Laboratory data

MgNi3B2 (P6422, Z = 3, X-ray diffraction) | experimental | unit-cell volume 181.2 Å³, or 10.07 Å³ per atom
C9H7N2 (P-1, Z = 2, 100 K, diffraction) | experimental | unit-cell volume 357.9 Å³, or 9.94 Å³ per atom
Dy3Al5O12 (garnet, Ia-3d, 160 atoms per cell) | experimental | unit-cell volume 1754 Å³, or 10.96 Å³ per atom
Mg3Ag (P63/mmc, Z = 2) | experimental | unit-cell volume 160.7 Å³, or 20.08 Å³ per atom
ThOs2 (Fd-3m, Z = 8, diffraction) | experimental | unit-cell volume 457.1 Å³, or 19.04 Å³ per atom
MgCu2SiS4 (Pmn21, 16 atoms per cell, single crystal, single-crystal X-ray diffraction) | experimental | unit-cell volume 301.3 Å³, or 18.83 Å³ per atom
BaSm2Te4 (Pnma, 28 atoms per cell, single crystal, 153 K, single-crystal X-ray diffraction) | experimental | unit-cell volume 1010 Å³, or 36.07 Å³ per atom
CoOOH (trigonal, R-3m, hexagonal axes, 12 atoms per cell) | experimental | unit-cell volume 92.5 Å³, or 7.71 Å³ per atom
Na4Al3Ge3IO12 (P-43n, 46 atoms per cell, diffraction) | experimental | unit-cell volume 772.5 Å³, or 16.79 Å³ per atom
K6Co2O5 (P42/mnm, 26 atoms per cell, 293 K, diffraction) | experimental | unit-cell volume 517.8 Å³, or 19.91 Å³ per atom
YbInNi4 (F-43m, Z = 4, powder X-ray diffraction) | experimental | unit-cell volume 340.1 Å³, or 14.17 Å³ per atom
Li2BaSi (Pmmn, 8 atoms per cell, 295 K, X-ray diffraction) | experimental | unit-cell volume 197.7 Å³, or 24.71 Å³ per atom